Simulation summary

Q: What does DFT (r2SCAN) give for LiPt2Sb [Fm-3m]?
A: The volume is 15.9 Å³/atom.

Task: estimate the DFT (r2SCAN) result for RaZn2P2 [P-3m1].
Answer: volume 23.0 Å³/atom

Task: estimate the DFT (r2SCAN) result for B2 ScAg [Pm-3m] (+3% uniaxial deformation along [001]).
Answer: volume 20.0 Å³/atom
Experimentally, unstrained ScAg (Pm-3m) has a volume of 19.86 Å³/atom (diffraction).

Q: What does r2SCAN+rVV10 give for NaTiO(PO4) [Cc]?
A: The volume is 11.1 Å³/atom.

Task: estimate the DFT (r2SCAN) result for L11 PtCu [R-3m] (at 5 GPa).
Answer: volume 13.3 Å³/atom

Q: What does DFT (PBEsol) give for cubic cadmium(II) telluride ((110) in-plane biaxial strain of -1.5%)?
A: The volume is 33.8 Å³/atom.
In experiments on unstrained CdTe (F-43m), the volume is 34.01 Å³/atom (diffraction).

Q: What does DFT (r2SCAN) give for Ge4Ir2S5 [Cmc21]?
A: The volume is 18.2 Å³/atom.

Q: What does rev-vdW-DF2 give for TlCdF3 [Pm-3m]?
A: The volume is 17.5 Å³/atom.

Task: estimate the DFT (r2SCAN) result for Pt7TeO16 [C2/m].
Answer: volume 11.1 Å³/atom

Task: estimate the DFT (r2SCAN) result for Nb2BSb [P63/mmc].
Answer: volume 16.5 Å³/atom

Task: estimate the DFT (PBEsol) result for lanthanum(III) hydride [Fm-3m].
Answer: volume 10.4 Å³/atom

Task: estimate the r2SCAN+rVV10 result for LaIn2I5 [Imm2].
Answer: volume 39.5 Å³/atom

Task: estimate the DFT-LDA result for InAlSb2 [P-4m2].
Answer: volume 31.2 Å³/atom

Task: estimate the SCAN result for ordered Ta0.5Nb0.5Ir3 [Fm-3m].
Answer: volume 14.3 Å³/atom

Q: What does DFT (r2SCAN) give for TcP2O7 [I-42d]?
A: The volume is 12.4 Å³/atom.

Q: What does PET-MAD-S 1.6 (machine-learned potential) give for NiAs-type MoN [P63/mmc]?
A: The volume is 10.0 Å³/atom.
As measured, MoN (P63mc) has a volume of 10.01 Å³/atom (diffraction).

Q: What does r2SCAN+rVV10 give for RbPaSe3 [R-3m]?
A: The volume is 34.6 Å³/atom.

Task: estimate the DFT (r2SCAN) result for Fe2Co2Ga [R-3m].
Answer: volume 11.7 Å³/atom

Task: estimate the SevenNet-l3i5 (machine-learned potential) result for ZrWN [P4/nmm].
Answer: volume 14.5 Å³/atom

Task: estimate the DFT (PBEsol) result for CrNbS2O10 [P4] (+1% uniaxial deformation along [100]).
Answer: volume 11.4 Å³/atom

Task: estimate the DFT (PBEsol) result for rock-salt BaO [Fm-3m].
Answer: volume 20.7 Å³/atom

Task: estimate the DFT (r2SCAN) result for CsNb2S4 [P-6m2].
Answer: volume 24.8 Å³/atom

Task: estimate the DFT (r2SCAN) result for SrLa4Ti4O15 [P3c1].
Answer: volume 12.4 Å³/atom

Task: estimate the hybrid DFT (HSE06) result for HgBe12S13 [R3].
Answer: volume 15.0 Å³/atom

Q: What does r2SCAN+rVV10 give for (H3O)2Sr(SO4)2 [P-3]?
A: The volume is 9.9 Å³/atom.

Task: estimate the DFT (r2SCAN) result for K2ThO3 [C2/c].
Answer: volume 18.6 Å³/atom

Q: What does WC give for Ni2PdIn3 [Cmmm] ((001) in-plane biaxial strain of +1%)?
A: The volume is 18.4 Å³/atom.

Q: What does SevenNet-0 (machine-learned potential) give for Hf2Pd [I4/mmm]?
A: The volume is 19.6 Å³/atom.
Experimentally, it has a volume of 19.48 Å³/atom (diffraction).

Task: estimate the DFT (r2SCAN) result for Ti5Rh4Cd7 [P4/mmm].
Answer: volume 17.7 Å³/atom

Q: What does DFT (r2SCAN) give for barium rhodate [Pm-3m]?
A: The volume is 13.0 Å³/atom.
In the lab, BaRhO3 (P63/mmc) shows a volume of 13.78 Å³/atom (diffraction).

Task: estimate the DFT (PBE) result for CaF2-type platinum dialuminide.
Answer: volume 17.6 Å³/atom
In the lab, it shows a volume of 17.20 Å³/atom (diffraction).

Q: What does PET-OMat-S (machine-learned potential) give for Cd2STe [P-4m2] (+1.5% biaxial strain in the (001) plane)?
A: The volume is 31.3 Å³/atom.